First-principles data

We ran r2SCAN on Sm2ReMnB4 in P21/m (remark: 4f levels left out) and found that its theoretical energy band gap is 0.00 eV. We ran PBE0 on zinc-blende BP in F-43m (+2.4% biaxial strain in the (001) plane, other dimensions held) and found that its theoretical energy band gap is 2.37 eV. Experiment gives unstrained BP (F-43m) a band gap of 2.1 eV.